{"formula": "TiO (titanium monoxide)", "sg": "P-62m", "measured": "TiO (Fm-3m): volume 9.11 Å³/atom (diffraction)", "xc": "AM05", "volume [Å³/atom]": 10}
{"formula": "AuNb4", "sg": "Fmmm", "xc": "BEEF-vdW", "volume [Å³/atom]": 18}
{"formula": "CsH3Mg", "sg": "R-3m", "xc": "LDA", "volume [Å³/atom]": 15}
{"formula": "LaSbTe3", "sg": "P21/m", "xc": "r2SCAN+rVV10", "volume [Å³/atom]": 36}
{"formula": "AgPuS4Ti", "sg": "Imma", "xc": "r2SCAN", "volume [Å³/atom]": 22}
{"formula": "Co2La3NiSn3", "sg": "P-62m", "xc": "PBEsol", "volume [Å³/atom]": 21}
{"formula": "Mo3S2Se6W", "sg": "P3m1", "xc": "rev-vdW-DF2", "volume [Å³/atom]": 20}
{"formula": "V4CoNi3Si4", "sg": "Pmm2", "xc": "PBEsol", "volume [Å³/atom]": 13}
{"formula": "AsF4Rb", "sg": "C2", "xc": "SevenNet-l3i5 (machine-learned potential)", "volume [Å³/atom]": 20}
{"formula": "Fe2IrPt", "sg": "P4/mmm", "xc": "r2SCAN", "volume [Å³/atom]": 14}
{"formula": "AgNb2", "sg": "P4/nmm", "xc": "optPBE-vdW", "volume [Å³/atom]": 18}
{"formula": "C6F2N10O10", "sg": "P21/c", "measured": "volume 12.67 Å³/atom (150 K, diffraction)", "xc": "r2SCAN+rVV10", "volume [Å³/atom]": 12}